DFT results

orthorhombic SiS$_{2}$ (space group Ibam) (+3% strain along [100], no Poisson relaxation) was studied in HSE06+D3, where its calculated lowest direct bandgap equals 4.520 eV.
Ge5SSe2Te2 (space group R3m) was studied in DFT-PBEsol, where its calculated lowest direct bandgap equals 0.355 eV.
Within DD-r²SCANH, ordered ZnSe$_{0.125}$Te$_{0.875}$ (space group P3m1) ((10-10)-plane biaxial strain: -2%) is found to have a calculated lowest direct bandgap of 1.860 eV.
A nanosheet of AlAsSiS (space group P3m1) (3 monolayers) was studied in MS-PBEl, where its calculated lowest direct bandgap equals 1.362 eV.
Ga2Se3 (space group Pnma) was studied in PBE0-1/3, where its calculated lowest direct bandgap equals 3.418 eV and its 50th-percentile optical transition energy equals 7.515 eV. When Ga2Se3 (α, sphalerite, F-43m) is measured, the smallest direct gap is 2.1 eV.
Within GW (G0W0 from HSE06), CsNa$_{2}$P (space group Fm-3m) is found to have a calculated lowest direct bandgap of 2.265 eV.
Na$_{4}$BaP$_{2}$ (space group R-3m) (keeping the Na$_{4}$BaAs$_{2}$ lattice) was studied in DD-RSH-CAM, where its calculated lowest direct bandgap equals 1.272 eV.
CaZnO$_{2}$(001) surface (space group Pnma) (d$_{slab}$ = 10.7 Å) was studied in HISS, where its calculated lowest direct bandgap equals 4.332 eV.
ZrSi$_{2}$O$_{6}$ (space group P-31m) was studied in DFT-r2SCAN, where its calculated lowest direct bandgap equals 4.460 eV.
Ti$_{2}$RuNiAs$_{2}$ (space group I-42d) was studied in DFT-HSE06, where its calculated lowest direct bandgap equals 1.071 eV.
Within HSE06+D3(BJ), C$_{28}$H$_{14}$O$_{6}$ (space group P2$_{1}$/c) (P = 4 GPa) is found to have a calculated lowest direct bandgap of 0.996 eV and a hole effective mass m$_{h}$* harmonically averaged over directions of 1.736 mₑ.
Within rSCAN, ordered Ga$_{0.4}$Al$_{0.6}$P (space group C2) is found to have a calculated lowest direct bandgap of 2.415 eV.
C2H6Cl5SeTa (space group Cmc21) (+3.38% shear strain between [001] and [100]) was studied in PBE0, where its calculated lowest direct bandgap equals 3.987 eV.
C30H36Br2N2O4 (space group P-1) was studied in HISS, where its calculated lowest direct bandgap equals 2.869 eV and its hole effective mass m$_{h}$* harmonically averaged over directions equals 2.528 mₑ.
Within TASK, KTlO (space group C2/m) is found to have a calculated lowest direct bandgap of 3.187 eV.
ordered CaS$_{0.5}$Se$_{0.5}$ (space group R-3m) (-0.75% [0001] uniaxial strain) was studied in DFT-PBEsol, where its calculated lowest direct bandgap equals 2.787 eV.
chalcopyrite CuTlTe$_{2}$ was studied in HISS (remark: doubtful), where its calculated lowest direct bandgap equals 0.472 eV.
Cu3PS4 (space group Pmn21) (+0.8% biaxial strain in the (001) plane) was studied in PBEsol+D3(BJ), where its calculated lowest direct bandgap equals 1.067 eV.
tungstenite (WS$_{2}$) (space group P6$_{3}$/mmc) (P = 1.5 GPa) was studied in HSE06+D3(BJ), where its calculated lowest direct bandgap equals 2.277 eV. As measured, WS2 (P63/mmc) has a smallest direct gap of 1.97 eV (roughly, as the A exciton's energy, at an unstated temperature, by spectroscopic ellipsometry, on exfoliated multilayer flakes).
Sn$_{2}$TeSe$_{6}$ (space group C2/m) was studied in r²SCAN+rVV10, where its calculated lowest direct bandgap equals 1.082 eV.
Within DFT-PBEsol, CsZnBiF$_{6}$ (space group P312) (ε$_{biax}$ = -1.5% in the (10-10) plane, all other strains zero) is found to have a calculated lowest direct bandgap of 4.741 eV.
Ba$_{2}$CdTe$_{3}$ (space group Pnma) was studied in LAK, where its calculated lowest direct bandgap equals 1.954 eV.
Within HSE06+D3, C$_{14}$H$_{12}$Br$_{4}$ (space group P-1) is found to have a calculated lowest direct bandgap of 3.675 eV.
Within GW (G0W0 from HSE06), CaAg$_{2}$GeS$_{4}$ (space group I222) is found to have a calculated lowest direct bandgap of 2.269 eV.